First-principles data

Crystal & Symmetry & lab value & Method & Remark & Result \\
\hline
KO$_{6}$Os$_{2}$ & Fd$\bar{3}$m, cubic & Debye temperature = 280 K (β-pyrochlore) & AM05 & - & P-wave velocity 6.16 km s⁻¹; speed of sound (shear) 3.59 km s⁻¹; T$_{Debye}$ 486 K \\
amorphous Si84B16 oxide & - & - & r2SCAN+rVV10 & a learned potential made the glass & compressional wave velocity 5.43 km s⁻¹; transverse elastic wave velocity 3.27 km s⁻¹ \\
Si$_{0.77}$B$_{0.23}$O$_{0.31}$N$_{1.05}$ glass & - & - & r2SCAN+rVV10 & a learned potential made the glass & compressional wave velocity 9.27 km s⁻¹; transverse elastic wave velocity 5.32 km s⁻¹ \\
rock-salt nickel monoxide & - & longitudinal speed of sound = 6.6 km/s (293 K), transverse speed of sound = 3.68 km/s (293 K), Debye temperature = 595 K (single crystal, calorimetric, low-temperature specific heat) & DFT (LDA) & - & P-wave velocity 6.91 km s⁻¹; speed of sound (shear) 3.20 km s⁻¹; T$_{Debye}$ 519 K \\
Tl & P63/mmc & longitudinal speed of sound = 1630 m/s, or 1.63 km/s (293 K), transverse speed of sound = 480 m/s, Debye temperature = 78.5 K (compiled low-temperature limit) & r2SCAN+D4 & - & P-wave velocity 1.93 km s⁻¹; speed of sound (shear) 0.736 km s⁻¹; T$_{Debye}$ 78.2 K \\
non-crystalline Si₀.₇Ca₀.₂₄B₀.₀₆OxNy (N/(N+O) = 0.16) & - & - & r2SCAN+rVV10 & a learned potential made the glass & compressional wave velocity 6.05 km s⁻¹; transverse elastic wave velocity 3.42 km s⁻¹ \\
TlGaTe2 & I4/mcm & Debye temperature = 155 K (TlSe type) & PBE+D3 & - & P-wave velocity 2.62 km s⁻¹; speed of sound (shear) 1.51 km s⁻¹; T$_{Debye}$ 160 K \\
chalcopyrite zinc tin diarsenide & I$\bar{4}$2d, tetragonal & transverse speed of sound = 2.49 km/s, Debye temperature = 271 K (chalcopyrite) & optB88-vdW & - & P-wave velocity 4.21 km s⁻¹; speed of sound (shear) 2.38 km s⁻¹; T$_{Debye}$ 264 K \\
chalcopyrite copper iron disulfide & - & longitudinal speed of sound = 4.72 km/s (tetragonal chalcopyrite, ceramic, 300 K, ultrasonic 5 MHz transducer), transverse speed of sound = 2.536 km/s (tetragonal chalcopyrite, ceramic, 300 K, ultrasonic 5 MHz transducer), Debye temperature = 319 K (tetragonal chalcopyrite, ceramic, 300 K, from elastic constants, derived from ultrasonic sound velocities) & PBE+U & - & P-wave velocity 4.83 km s⁻¹; speed of sound (shear) 2.16 km s⁻¹; T$_{Debye}$ 268 K \\
NdGaO$_{3}$ (NGO) & Pnma, orthorhombic & Debye temperature = 514.2 K (77 K, from elastic constants, ultrasonic elastic constants) & r2SCAN+rVV10 & - & P-wave velocity 6.44 km s⁻¹; speed of sound (shear) 3.48 km s⁻¹; T$_{Debye}$ 511 K \\
C$_{2}$LuNi & Amm2, orthorhombic & C2LuNi (monoclinic CDW superstructure, Cm): Debye temperature = 500 K (single crystal, calorimetric, low temperature specific heat) & rVV10 & - & P-wave velocity 5.63 km s⁻¹; speed of sound (shear) 3.23 km s⁻¹; T$_{Debye}$ 465 K \\
cubic Laves phase V$_{2}$Zr & - & Debye temperature = 219 K (Laves phase, calorimetric) & DFT-r2SCAN & - & P-wave velocity 5.08 km s⁻¹; speed of sound (shear) 2.41 km s⁻¹; T$_{Debye}$ 310 K \\